{"formula": "InCoS2", "sg": "R-3m", "case": "on the lattice of AuCoS2", "xc": "LDA", "remark": "doubtful: a control may not isolate what it is meant to, or may not be quite as described", "shear modulus (Hill average) [GPa]": 36.94, "Young's modulus (Hill average) [GPa]": 102.7, "elastic constant C44 [GPa]": 15.92}
{"formula": "rhombohedral BaAgF6", "sg": "No. 166", "case": "(11-20) surface, thickness t = 7.5 Å", "xc": "BLYP", "remark": "doubtful", "work function [eV]": 7.71}
{"formula": "hexagonal TiCu3Al2", "sg": "No. 194", "xc": "r²SCAN", "magnetic moment [μB/atom]": 0.00}
{"formula": "monoclinic NiCu2GeAs3", "sg": "No. 7", "case": "spin-unpolarized", "xc": "r2SCAN+rVV10", "density [g/cm³]": 7.38, "cohesive energy [eV/atom]": 3.77, "states at Fermi level [per eV per atom]": 0.379}
{"formula": "monoclinic Rb2HgZn2Se4", "sg": "No. 12", "xc": "r2SCAN+rVV10", "electron density of states mass [m_e]": 0.29, "effective density of conduction states at 300 K [per cm³]": 3.9e+18, "distance to the next conduction band [eV]": 1.11, "hole mass [m_e]": 0.80, "hole density of states mass [m_e]": 2.3, "effective density of valence states at 300 K [per cm³]": 8.8e+19}
{"formula": "orthorhombic CuInHfSeS2", "sg": "No. 63", "xc": "r²SCAN", "electron density of states mass [m_e]": 1.3, "effective density of conduction states at 300 K [per cm³]": 3.5e+19, "distance to the next conduction band [eV]": 0.05, "hole mass [m_e]": 0.71, "hole density of states mass [m_e]": 1.4, "effective density of valence states at 300 K [per cm³]": 4.3e+19}
{"formula": "orthorhombic Y2CoC4", "sg": "No. 72", "xc": "r²SCAN", "log moment slope with log volume": 2.10, "hydrostatic bulk modulus [GPa]": 144}
{"formula": "tetragonal Ba2Pt4CuIn3", "sg": "No. 115", "xc": "r²SCAN", "mean Bader basin volume (Ba) [Å³]": 25.6, "mean Bader basin volume (Pt) [Å³]": 27.2, "mean Bader basin volume (Cu) [Å³]": 16.4, "mean Bader basin volume (In) [Å³]": 19.4}
{"formula": "rhombohedral Zr2NiAl3", "sg": "No. 166", "xc": "r²SCAN", "mean Bader charge (Zr) [e]": 1.11, "mean Bader charge (Ni) [e]": -1.99, "mean Bader charge (Al) [e]": -0.07}
{"formula": "rhombohedral LiH3F4", "sg": "No. 167", "xc": "r²SCAN", "electrons per atom (filled shells, H 1s)": 0.3, "band centre from the valence band top (filled shells, H 1s) [eV]": -5.28, "electrons per atom (filled shells, F 2p)": 5.6, "band centre from the valence band top (filled shells, F 2p) [eV]": -1.73}
{"formula": "tetragonal Sr2CuGaO3S", "sg": "No. 129", "case": "V_S center, at the allowed chemical potentials that minimize its formation energy", "xc": "r2SCAN with HSE06 band edges", "formation energy with Fermi level at valence band top (charge 0) [eV]": 1.78}
{"formula": "3R-NbSe2", "xc": "HSE06+D3(BJ)", "remark": "without LO-TO splitting", "highest zone-center phonon [cm-1]": 307}
{"formula": "monoclinic ordered Cd0.4Hg0.6S0.2Te0.8", "sg": "No. 8", "case": "uniaxial [010] strain of -2.4%, laterally clamped", "xc": "LDA", "energy relative to the unstrained cell [meV/atom]": 4.318, "uniaxial stress, positive in tension [GPa]": -1.842}
{"formula": "pyroxene-type BiGaO3", "xc": "r2SCAN's bands fitted to HSE06's (with spin-orbit coupling)", "band gap of the bands used, in HSE06 with spin-orbit coupling [eV]": 2.96}
{"formula": "trigonal Ca3S2Te", "sg": "No. 164", "xc": "PBEsol+D3(BJ)", "elastic constant C13 [GPa]": 39.87, "elastic constant C33 [GPa]": 94.79, "elastic constant C44 [GPa]": 50.36, "Poisson's ratio (Hill average)": 0.228, "longitudinal speed of sound in a polycrystal [km/s]": 5.531, "transverse speed of sound in a polycrystal [km/s]": 3.281}
{"formula": "monoclinic ordered SnSe0.25S0.75", "sg": "No. 6", "case": "evaluated at temperature T = 300 K", "xc": "r2SCAN+rVV10", "median speed (heat carriers along the worst direction) [km/s]": 1.3, "median lifetime (heat carriers along the worst direction) [ps]": 19}
{"formula": "tetragonal La4GaGe2", "sg": "No. 122", "xc": "r²SCAN", "electrons per atom (filled shells, Ga 4p)": 2.2, "band centre from the Fermi level (filled shells, Ga 4p) [eV]": -0.78, "electrons per atom (filled shells, Ge 4s)": 1.4, "band centre from the Fermi level (filled shells, Ge 4s) [eV]": -7.53, "electrons per atom (filled shells, Ge 4p)": 3.0, "band centre from the Fermi level (filled shells, Ge 4p) [eV]": -1.36}
{"formula": "baddeleyite-type NbNO", "sg": "No. 14", "xc": "r2SCAN+D3(BJ)", "volume [Å³/atom]": 10.6, "observed": "volume = 10.65 Å³/atom (diffraction)"}
{"formula": "rhombohedral LiTaF6", "sg": "No. 148", "case": "S_F center", "xc": "r2SCAN with HSE06 band edges", "remark": "further charges may be stable", "emission width at 300 K (hole capture at charge -1) [eV]": 0.75}
{"formula": "cubic Cr4CoRh", "sg": "No. 216", "case": "m/n superlattice, m = 1, n = 1", "xc": "SCAN", "calculated band gap [eV]": 0.00}
{"formula": "YNi4Ga6", "sg": "P-6m2", "xc": "r²SCAN", "unscreened plasma energy of free electrons [eV]": 4.83, "least unscreened plasma energy over polarisations [eV]": 4.01, "lowest plasmon [eV]": 14.94, "plasmonic quality −ε1/ε2 at 633 nm": 0.33, "sunlight absorbed by an opaque piece [%]": 36, "daylight through a 10 nm film [%]": 26}
{"formula": "cubic Sr2FeSnO6", "sg": "No. 225", "xc": "r2SCAN+U", "plasma frequency [eV]": 2.00, "rms Fermi velocity [×10⁵ m/s]": 3.50, "resistivity times mean free path [×10⁻¹⁶ Ω m²]": 48.6, "spin polarisation of current [%]": 100}
{"formula": "hexagonal MgTaB4", "sg": "No. 191", "xc": "PBEsol", "calculated band gap [eV]": 0.00}
{"formula": "tetragonal LiCuO", "sg": "No. 139", "xc": "r²SCAN", "mean phonon frequency (Li) [cm-1]": 407, "mean phonon frequency (Cu) [cm-1]": 168, "mean phonon frequency (O) [cm-1]": 457}
{"formula": "Im-3m Nb(110)/F-43m TiCoSb(110)", "xc": "r2SCAN+rVV10 with HSE06 band edges", "remark": "this method failed a lab check: a barrier's change between two metals on one substrate", "electron barrier [eV]": 0.53, "hole barrier [eV]": 0.87}
{"formula": "fcc Kr", "xc": "r2SCAN+rVV10", "electron effective mass [m_e]": 0.45, "observed": "electron mass = 0.5 m_e (solid, from Wannier series of methyl iodide impurity, impurity absorption spectra)"}
{"formula": "hexagonal ordered Sc2In0.5Ga0.5C", "sg": "No. 187", "xc": "r²SCAN", "mean Bader basin volume (Sc) [Å³]": 11.1, "mean Bader basin volume (In) [Å³]": 33.6, "mean Bader basin volume (Ga) [Å³]": 29.8, "mean Bader basin volume (C) [Å³]": 17.8}
{"formula": "tetragonal Cs2NaSbSe4", "sg": "No. 121", "xc": "MACE-MPA-0+D3(BJ) (machine-learned potential)", "shear modulus (Hill average) [GPa]": 7.11, "Young's modulus (Hill average) [GPa]": 18.83, "elastic constant C11 [GPa]": 36.20, "elastic constant C12 [GPa]": 9.68, "elastic constant C13 [GPa]": 6.62, "elastic constant C33 [GPa]": 42.17}
{"formula": "trigonal KAl(SeO4)2", "sg": "No. 147", "xc": "r²SCAN", "volume [Å³/atom]": 14.1}
{"formula": "cristobalite-type BPO4", "sg": "No. 82", "case": "O_i center, at the allowed chemical potentials that minimize its formation energy", "xc": "r2SCAN with HSE06 band edges", "remark": "further charges may be stable", "formation energy with Fermi level at valence band top (charge +1) [eV]": 2.25, "formation energy with Fermi level at valence band top (charge 0) [eV]": 3.93, "formation energy with Fermi level at valence band top (charge -1) [eV]": 8.74, "formation energy with Fermi level at valence band top (charge -2) [eV]": 14.88}
{"formula": "GaB2P3", "sg": "Imm2", "case": "(100) surface, 10.1 Å film", "xc": "HSE06", "surface electron affinity [eV]": 4.57}
{"formula": "tetragonal CsAuCl3 perovskite", "sg": "No. 139", "case": "evaluated at temperature T = 300 K", "xc": "r2SCAN+rVV10", "lattice thermal conductivity (a) [W/(m K)]": 0.53, "lattice thermal conductivity (b) [W/(m K)]": 0.53, "lattice thermal conductivity (c) [W/(m K)]": 0.48}